DFT results

HSE06+D3(BJ) run on rhombohedral Ti3S3Se2Te [No. 146], pressure: 2 GPa finished: near-Fermi-level density of states (DOS, window half-width ≈ 0.2 eV) = 0.158 states/eV per atom
HSE run on Ga3BN2P2 [P3m1], on the lattice of Al3BN2P2 finished: near-Fermi-level density of states (DOS, window half-width ≈ 0.2 eV) = 0.028 states/eV per atom
r²SCAN run on Sc2Ir3Ga [P-3m1], (10-10) surface, 11.5 Å film finished: near-Fermi-level density of states (DOS, window half-width ≈ 0.2 eV) = 0.463 states/eV per atom
r²SCAN run on Pb3Ge5 [Pmm2] finished: near-Fermi-level density of states (DOS, window half-width ≈ 0.2 eV) = 0.141 states/eV per atom
r²SCAN run on InGaAsSb [P4mm], (110) surface, 13.4 Å film finished: near-Fermi-level density of states (DOS, window half-width ≈ 0.2 eV) = 0.344 states/eV per atom
WC run on tetragonal LaAu2Sn2 [No. 139] finished: near-Fermi-level density of states (DOS, window half-width ≈ 0.2 eV) = 0.329 states/eV per atom
r2SCAN+D3(BJ)-ATM run on cubic Ti3Rh [No. 223] finished: near-Fermi-level density of states (DOS, window half-width ≈ 0.2 eV) = 1.371 states/eV per atom
r²SCAN run on Ta3Ru [Pm-3n] finished: near-Fermi-level density of states (DOS, window half-width ≈ 0.2 eV) = 0.605 states/eV per atom, arithmetic mean of the Voigt and Reuss shear moduli = 101.3 GPa, Hill-averaged Young's modulus = 267.0 GPa, elastic constant C11 = 464.5 GPa, elastic constant C12 = 133.5 GPa, elastic constant C44 = 72.14 GPa
SCAN run on hexagonal RuB [No. 187], (10-10) biaxial strain, ε = +2% finished: near-Fermi-level density of states (DOS, window half-width ≈ 0.2 eV) = 0.254 states/eV per atom, mean Fermi velocity ⟨vF⟩ = 7.047 10⁵ m/s, ΔE vs. the undeformed cell = 19.06 meV atom⁻¹, ⟨σ∥⟩ (tension positive) = 13.65 GPa
r²SCAN run on Ti2NbAl5 [I4/mmm] finished: near-Fermi-level density of states (DOS, window half-width ≈ 0.2 eV) = 0.570 states/eV per atom
LDA (VWN) run on B2 TiAu, pressure: 7.5 GPa finished: near-Fermi-level density of states (DOS, window half-width ≈ 0.2 eV) = 1.735 states/eV per atom, mean Fermi velocity ⟨vF⟩ = 2.670 10⁵ m/s, maximum atom-resolved spin moment = 0.001 μ_B; vs measured: TiAu (orthorhombic Pmma) at ambient pressure: ordered moment = 0.15 μB (for Ti, neutron diffraction)
optB86b-vdW run on IrSnSe4 [C2/m], sheet, 1 layer finished: near-Fermi-level density of states (DOS, window half-width ≈ 0.2 eV) = 0.835 states/eV per atom
WC run on hexagonal TiRhAl2 [No. 187] finished: near-Fermi-level density of states (DOS, window half-width ≈ 0.2 eV) = 0.833 states/eV per atom, mean Fermi velocity ⟨vF⟩ = 3.241 10⁵ m/s
r2SCAN+rVV10 run on tetragonal Y2Ni4AlGe3 [No. 115], +1.5% [100] uniaxial strain finished: near-Fermi-level density of states (DOS, window half-width ≈ 0.2 eV) = 0.577 states/eV per atom
r²SCAN run on hexagonal Sr2PdCuAs2 [No. 187], (11-20)-oriented surface, 6.3 Å thick finished: near-Fermi-level density of states (DOS, window half-width ≈ 0.2 eV) = 0.694 states/eV per atom
r²SCAN run on orthorhombic Sr2Fe4GeP3 [No. 38], +1.5% [100]/[010] shear strain finished: near-Fermi-level density of states (DOS, window half-width ≈ 0.2 eV) = 0.534 states/eV per atom, ΔE vs. the undeformed cell = 0.941 meV atom⁻¹, σ_shear = 1.217 GPa